r2SCAN predicts that Ti5Co6Cu (Immm) (-3% uniaxial strain along [001]) has a volume per atom of 12.3 Å^3/atom.
r2SCAN predicts that Hf2RuZn (Fm-3m) has an enthalpy of formation of -0.43 eV atom⁻¹.
r2SCAN gives MgHfCo2 (P4/mmm) a zz component of the Mg electric-field-gradient tensor in its principal axis system of -0.54 ×10²¹ V/m², a Mg quadrupolar asymmetry parameter η_Q of 0.42, a magnitude of C_Q(Mg) of 2.58 MHz, a highest Mg NQR frequency of 0.751 MHz, a zz component of the Hf electric-field-gradient tensor in its principal axis system of 9.32 ×10²¹ V/m² and a Hf quadrupolar asymmetry parameter η_Q of 0.78.
HSE06+D3 predicts that O (Cmme) has a calculated E_g of 2.06 eV.
r2SCAN predicts that the Ho3Al2(101) surface (P42/mnm) (top layer Ho, then Al) has a work function of 3.34 eV.
r2SCAN gives Gd3Bi5O12 (I-43m) a NN Bi–O separation of 2.07 Å and a NN Gd–O separation of 2.30 Å.
HSE06 gives Ta_Hf in HfS2 (hafnium disulphide) (P63/mmc) (remark: further charges may be stable) a trap level E_t − E_v (1+/0) of 1.37 eV and a trap depth E_c − E_t (1+/0) of 0.51 eV.
r2SCAN predicts that Au2CuAl (C2/m) has a calculated band gap including spin-orbit coupling of 0.00 eV.
r2SCAN gives AgIn3Sn2S8 (R3m) a bulk modulus of 56 GPa.
r²SCAN+D3(BJ) predicts that SiBr4 (I-42m) (at 4 GPa) (remark: without LO-TO splitting) has a maximum zone-center phonon frequency (no LO-TO splitting) of 487 cm^-1.
r²SCAN+rVV10 predicts that C14H21N3OS (P-1) has an electron band mass of 4.60 mₑ.
r²SCAN+SOC gives Ta3MoRu4Au4 (Imm2) a density of electronic states g(E) within roughly 0.4 eV on either side of the Fermi level of 0.550 states/eV per atom.
r²SCAN+rVV10 gives CsRb2ThI8 (P2/m) a Th 6d partial density of states at the Fermi level per eV per Th atom of 0.00, a Th 5f partial density of states at the Fermi level per eV per Th atom of 0.00 and an I 5p partial density of states at the Fermi level per eV per I atom of 0.064.
r2SCAN gives TiTaMn2Ir2Al2 (P-4m2) a ⟨q_Bader⟩(Ti) of 1.45 e, a ⟨q_Bader⟩(Ta) of 1.31 e, a ⟨q_Bader⟩(Mn) of -0.36 e, a ⟨q_Bader⟩(Ir) of -2.98 e and a ⟨q_Bader⟩(Al) of 1.96 e.
r2SCAN predicts that CuTaNbTe4 (Pm) has a ⟨q_Bader⟩(Cu) of 0.21 e, a ⟨q_Bader⟩(Ta) of 1.16 e, a ⟨q_Bader⟩(Nb) of 1.07 e and a ⟨q_Bader⟩(Te) of -0.61 e.
r²SCAN+rVV10 predicts that Ba2MnZrSe5 (Cmc21) has a NN Mn–Se separation of 2.45 Å, a NN Zr–Se separation of 2.61 Å and a NN Ba–Se separation of 3.16 Å.
PBEsol predicts that B2CS (I-42d) (remark: doubtful) has a ⟨ε_∞⟩ of 7.915 and a zero-frequency electronic refractive index (directional average) of 2.813.
r²SCAN+DMFT at 600 K with a fixed double counting predicts that Ti3Ni4As4 (P-43m) (double counting: fixed, bands: r2scan, kelvin: 600) has a magnetic-ion share of the DMFT DOS at the gap edge where that share is smaller (0 if gapless or if a wide band sets the gap) of 0.00 %.
HSE06 gives zircon-type scandium orthovanadate (I41/amd) a calculated smallest direct gap of 4.16 eV. Experiment gives it an optical gap of 3.49 eV (77 K, lowest band of the luminescence excitation spectrum).
B1WC predicts that CdO (P63/m) has a calculated minimum direct band gap of 1.387 eV. As measured, CdO (phase not stated) has a smallest direct gap of 2.28 eV (100 K, thermoreflectance).
r2SCAN gives Gd2GaSbO7 (Imma) a magnitude of C_Q(Sb) of 175 MHz and a highest Sb NQR frequency of 51.6 MHz.
r2SCAN gives Ti5Si4 (P41212) a N(E_F) of 0.60 per eV per atom.
r2SCAN gives a random alloy of Sc2S2.25Se0.75 (Fddd) an enthalpy of formation of -2.13 eV atom⁻¹.
r²SCAN+U gives AlWO4 (P21/c) a G-modulus of 130 GPa, a Young's modulus of 331 GPa, a Poisson ratio (ν) of 0.27, a ρ of 7.50 g/cc, a hydrostatic bulk modulus of 240 GPa and a universal anisotropic index of 0.98. As measured, AlWO4 (C2/m) has a density of 7.69 g/cm³ (single crystal).
r2SCAN predicts that Zr6Ga3C2N (C2/m) has an ε_2 at 3 eV excluding the intraband (Drude) term of 13 and an ε_2 at 5 eV excluding the intraband (Drude) term of 9.1.
r2SCAN gives CaYGa2 (Fm-3m) a volume-normalized absorption cross section of a small nanosphere in water (400–700 nm) of 12 μm²/μm³ and a volume-normalized absorption cross section of a small nanosphere in water (700–1350 nm) of 7.2 μm²/μm³.
HSE06 predicts that TiCu2Ag2Al (Amm2) has a calculated E_g of 0.00 eV.
r²SCAN+rVV10 with HSE06 band edges predicts that the CaFe2O4-type SrY2O4 (001)/cubic BaTe (100) heterojunction has a valence band discontinuity ΔE_v (positive if higher in SrY2O4) of -1.97 eV and a conduction band discontinuity ΔE_c (positive if higher in SrY2O4) of 1.29 eV.
r2SCAN predicts that Zr2CoH5 (P4/ncc) has a resistivity × MFP, worst axis of 25.6 ×10⁻¹⁶ Ω m² and a charge-current spin polarization P_j of 2 %.
the study of a defect (r²SCAN+rVV10, against HSE06's band edges) predicts that interstitial F in TiS3 (P21/m) has a defect formation energy at mid-gap under the most favorable growth conditions of 2.21 eV and a ΔE_f of the interstitial (E_F at mid-gap, μ of the pure element) of -1.20 eV.
mBEEF gives VMo (Cmmm) a density of electronic states g(E) within roughly 0.4 eV on either side of the Fermi level of 0.895 states/eV per atom.
HSE06 + SOC predicts that electrons in CsYCdSe3 (Cmcm) has a 600 K Seebeck coefficient when doped to 1e+18 carriers per cubic centimeter of -575 μV/K, a 600 K Seebeck coefficient when doped to 1e+19 carriers per cubic centimeter of -378 μV/K, a 600 K Seebeck coefficient when doped to 1e+20 carriers per cubic centimeter of -195 μV/K and a 600 K Seebeck coefficient when doped to 1e+21 carriers per cubic centimeter of -80 μV/K.